## 3C-silicon carbide, -3% uniaxial strain along [001], other dimensions held
GFN1-xTB (tight binding) results
hole effective mass mh* harmonically averaged over directions: 0.748 m_0
E(ε) − E(0): 10.69 meV per atom
stress along the uniaxial loading direction (positive for tension): -10.26 GPa
observed: unstrained SiC (3C, F-43m): hole mass = 0.45 m_e

## C2GaV(11-20) surface (R3m, no. 160), 8.2 Å film
LDA results
computed bandgap: 0.43 eV

## BaZn (Pm-3m, no. 221)
LDA results
average DOS within approximately ±0.2 eV of the Fermi level: 0.730 states/eV per atom
Fermi velocity averaged over the Fermi surface: 6.336 10⁵ m/s

## double perovskite Ba2O6SbY (Fm-3m, no. 225)
r2SCAN results
incompressibility: 144 GPa

## CuLaS2 (P21/c, no. 14)
r2SCAN results
average volume per atom: 20.7 Å^3/atom
observed: volume = 20.86 Å³/atom (diffraction)

## K4MgZnO4 (I222)
HSE06 results
average volume per atom: 16.9 Å^3/atom

## rock-salt SrTe (Fm-3m), -3% uniaxial strain along [001]
PET-MAD-S 1.6+D3(BJ) (machine-learned potential) results
E(ε) − E(0): 9.931 meV per atom
stress along the uniaxial loading direction (positive for tension): -3.093 GPa

## Heusler GeMnNi2 (Fm-3m, no. 225)
r2SCAN results
density ρ: 8.48 g/cm3
energy relative to the most stable decomposition products: 18 meV per atom
cohesive energy (E_coh): 4.39 eV atom⁻¹
total density of states (TDOS) at EF: 0.52 per eV per atom

## Mg5N2S2 (Ima2, no. 46)
r2SCAN results
density ρ: 2.55 g/cm3
energy relative to the most stable decomposition products: 103 meV per atom
cohesive energy (E_coh): 3.83 eV atom⁻¹

## As4In2MgSn (I-42m, no. 121)
r²SCAN, of the electrons alone, at long wavelengths results
birefringence: 0.056
optical index n: 3.310

## 3R-copper gallium oxide(11-20) surface, 8.9 Å film
PBEsol results
CBM depth below vacuum: 4.08 eV

## 2H-germanium carbide, at 4.5 GPa
PBEsol results
average volume per atom: 11.7 Å^3/atom

## RbK4As2 (R-3m)
r²SCAN+rVV10 results
density ρ: 2.57 g/cm3
energy relative to the most stable decomposition products: 34 meV per atom
cohesive energy (E_coh): 1.97 eV atom⁻¹

## Sr2Au3Zn (Pmm2)
r²SCAN+rVV10, for the best-conducting or the mean polarisation results
lowest plasmon energy for the electric field along the most conductive direction or averaged over directions: 8.04 eV

## magnesium silicide (Fm-3m, no. 225), -0.8% uniaxial strain along [111]
WC results
E(ε) − E(0): 0.474 meV per atom
stress along the uniaxial loading direction (positive for tension): -0.885 GPa

## cubic calcium fluoride
HSE06 results
computed minimum direct energy gap: 9.62 eV
density ρ: 3.17 g/cm3
observed: smallest direct gap = 12.1 eV (far-UV reflectance), density = 3.18 g/cm³ (CaF2 type)